Crystal; Space group; Case; measured; Method; Cell volume per atom [Å3/atom]
As4Se3; No. 166; at 6 GPa; -; rVV10; 22
Sr3Au2Zn4; No. 12; -; -; r²SCAN; 25
KIF; I4/mmm; -; -; PET-MAD-S 1.6 (machine-learned potential); 28
Be2Zn3SSe4; No. 8; -; -; r²SCAN; 20
Ru3Co2Al5; No. 166; at 6 GPa; -; LAK; 12
NH4CaBr3; No. 62; -; -; r2SCAN+rVV10; 18
YVO3; C2/c; -; YVO3 (Pnma): volume = 11.14 Å³/atom (diffraction); r2SCAN+U; 11
Ba2NiIr3O12; No. 12; -; -; r2SCAN+U; 13
LuNbS3O; No. 5; -; -; GGA-PBEsol; 19
BaWNF5; P21; -; -; HSEsol; 16
Ba2Sr6Mg; No. 187; -; -; r²SCAN; 55
CH3CeO7S; P41; -; volume = 11.08 Å³/atom (293 K, diffraction); r2SCAN+U; 11
CuP2O6; No. 15; -; -; r²SCAN; 14
Cu3Ge; No. 139; -; -; GGA-PBEsol; 12
FeNi; No. 166; -; FeNi (P4/mmm): volume = 11.49 Å³/atom (diffraction); GGA-PBEsol; 11
Zr3S2Se4; P-3m1; -2% biaxial strain in the (0001) plane; -; SCAN+rVV10; 24